Simulation summary

crystal	space group	system	functional	remark	result	experiment
triclinic Ba1 N3 W1	P1	-	r2SCAN	-	enthalpy of formation -0.75 eV/atom	-
C4H8AgNO2S	P212121	-	r²SCAN+rVV10	-	electron effective mass along c 3.8 m₀; a-axis electron effective mass 6.1 m₀; electron effective mass along the b axis 7.1 m₀	-
trigonal Ba1 Ca2 Cu1 O8 Si2	P-3m1	-	r2SCAN	-	net magnetic moment μ 0.07 μB per atom	-
Ca2Ir3O8	R-3m	-	r2SCAN	-	Re εr at 633 nm wavelength 2.7; imaginary part of the relative permittivity at 633 nm 0.07	-
hexagonal gallium phosphate	P6222	-	G0W0 with spin-orbit coupling	-	theoretical electronic band gap 8.35 eV	GaPO4 (P3121): band gap = 7.1 eV
trigonal K1 Na1 O4 S1	P3m1	-	r2SCAN	-	electron effective mass in the ab plane 0.58 m₀; electron effective mass along c 0.53 m₀	-
Tl3BiPu2Te6	C2/m	-	r²SCAN+rVV10	-	number of electrons in occupied 6s states per Tl atom 1.9; band center ε_6s − E_VBM of occupied Tl states -4.84 eV; number of electrons in occupied 6p states per Tl atom 1.1; number of electrons in occupied 6s states per Bi atom 2.0; band center ε_6s − E_VBM of occupied Bi states -10.85 eV; number of electrons in occupied 6p states per Bi atom 2.5	-
tetragonal Ag1 Ga2 Pd1 Sr1	P4/nmm	-	r2SCAN	-	orbital-resolved DOS at EF for Sr 4d (eV⁻¹ per Sr atom) 0.48; orbital-resolved DOS at EF for Pd 4d (eV⁻¹ per Pd atom) 0.27; orbital-resolved DOS at EF for Ag 4d (eV⁻¹ per Ag atom) 0.076; orbital-resolved DOS at EF for Ga 4s (eV⁻¹ per Ga atom) 0.058; orbital-resolved DOS at EF for Ga 4p (eV⁻¹ per Ga atom) 0.64	-
tetragonal tin monophosphide	P4/mmm	-	HSE06	-	theoretical band gap in the presence of spin-orbit coupling 0.00 eV	-
C5H9N9O2S	P-1	-	r²SCAN+rVV10	-	conduction-band effective mass 4.50 m₀	-
Zr(0001)–ML MoSSe (Se side down) interface	-	-	r²SCAN+rVV10	-	unrelaxed interfacial cleavage energy 2.265 J/m2; equilibrium interlayer distance deq 2.044 Å; contact work function 4.371 eV; ΔE_vac on adding the sheet 0.626 eV	-
tetragonal Co2 Cu1 Ni1(100) surface	I-4m2	7.0 Å film	HSE06	doubtful: the run may have ended in a false, metastable or unconverged electronic or spin state	workfunction 4.26 eV	-
rhombohedral K1 S1 Se1 Y1	R3m	-	r²SCAN+rVV10	-	hole eff. mass (ab plane) 0.59 m₀; m*h,∥c 3.7 m₀	-
hexagonal rubidium cadmium chloride	P63/mmc	+1.5% biaxial strain in the (10-10) plane, other dimensions held	PET-OMat-S (machine-learned potential)	-	frequency of the lowest Γ-point optical mode (negative values denote imaginary frequencies) -31.47 cm-1	-
orthorhombic B2 C2 Mg1	Cmce	Mg monovacancy, site 8f at 0 0.22 0.49, in the growth that favours it most	r²SCAN with HSE06 band edges	-	defect formation energy at the valence band maximum (q = 0) 3.35 eV; defect formation energy at the valence band maximum (q = -1) 3.40 eV; defect formation energy at the valence band maximum (q = -2) 3.62 eV	-
orthorhombic Al1 Ca1 F6 K1	Imma	-	r2SCAN	-	mean Bader atomic volume of potassium 20.7 Å^3; mean Bader atomic volume of calcium 11.7 Å^3; mean Bader atomic volume of aluminum 3.0 Å^3; mean Bader atomic volume of fluorine 15.2 Å^3	-
orthorhombic C1 F1 N1 S1 Sn1	Pnma	-	r²SCAN+rVV10	-	slope of Eg versus pressure -112 meV/GPa; theoretical V(dE_g/dV) 1.81 eV; theoretical direct-gap volume deformation potential aV 3.11 eV; bulk modulus (K) 16.1 GPa	-
β-Si3N4	P63/m	O on N's site next to Si on N's site	r2SCAN	some electrons of O_N–Si_N(-4) may be the host's own; O_N–Si_N(-4) may not be converged	E(2-/4-) - E_VBM 4.66 eV	-
rhombohedral Al3 Mn1 Ni4	R-3m	-	r2SCAN	-	rigidity modulus 59 GPa; tensile modulus 159 GPa	-
CrTi3Sb2(PO4)6	P1	-	r²SCAN+U	-	separation of the two highest valence bands in the VBM spin channel 0.09 eV; separation of the valence-band edges of the two spin channels 0.06 eV	-
monoclinic Sb6 Se1 Te8	C2/m	-	HSE06+D3	-	theoretical min. direct gap 0.364 eV	-
rhombohedral Hg1 S3 Zn2(11-20) surface	R3m	3.9 Å film	PBEsol	-	theoretical min. direct gap 2.251 eV	-
rhombohedral Co1 Ga1 Se8 V3	R3m	As substituting for Se (next to 1 Ga and 3 V), 1 in 16	r2SCAN	doubtful: the average over energy may be far from the value at the Fermi level itself, and can even change the other way	electronic density of states near the Fermi level (within about 0.4 eV) 0.263 states/eV per atom; near-EF spin polarization 59.87 %	-
H-lanthanum borate	-	native O interstitial	r²SCAN with HSE06 band edges	further charges may be stable	E(+/0) - E_VBM 0.59 eV; E_CBM - E(+/0) 5.66 eV; E(0/2-) - E_VBM 1.85 eV; E_CBM - E(0/2-) 4.40 eV	-
triclinic Ag3 O8 P2	P1	-	r2SCAN	-	net magnetic moment μ 0.00 μB per atom	-
orthorhombic BaPd(010) with a tetragonal Mn2Au(110) overlayer	-	-	r²SCAN+rVV10	-	work of separation W_sep 1.27 J/m2; shortest interatomic distance across the interface 2.67 Å; contact potential difference Φ(Mn2Au) − Φ(BaPd) 2.49 eV	-
monoclinic potassium tetraiodozincate	P21	-	HSE06	-	theoretical electronic band gap 4.31 eV	-
rhombohedral Al3 As2 In1 P2	R3m	at 6 GPa	r²SCAN+D3(BJ)	-	one-third of the trace of the high-frequency dielectric tensor 8.091; directionally averaged long-wavelength refractive index 2.844; signed birefringence (nε − nω) 0.029	-
triclinic C11H17NO9Zn	P1	-	r²SCAN+rVV10	-	elastic stiffness constant C11 22.0 GPa; elastic stiffness constant C12 18.8 GPa; elastic stiffness constant C13 15.2 GPa; elastic stiffness constant C22 38.4 GPa; elastic stiffness constant C23 22.0 GPa; elastic stiffness constant C33 30.7 GPa	-
NbOBr2	C2	-	r²SCAN+rVV10	without LO-TO splitting	highest phonon wavenumber at q = 0 (without LO–TO splitting) 509 cm-1	-
monoclinic Ca1 O9 Zr4	C2/m	electron carriers	HSE06 with spin–orbit coupling	-	absolute Seebeck coefficient S(T = 300 K) at doping level N = 1e+18 cm⁻³ -538 μV/K; absolute Seebeck coefficient S(T = 300 K) at doping level N = 1e+19 cm⁻³ -340 μV/K; absolute Seebeck coefficient S(T = 300 K) at doping level N = 1e+20 cm⁻³ -146 μV/K; absolute Seebeck coefficient S(T = 300 K) at doping level N = 1e+21 cm⁻³ -21 μV/K	-
tetragonal Al6 Pd1 Sr1	P4/mmm	-	r2SCAN	-	K0 78 GPa	-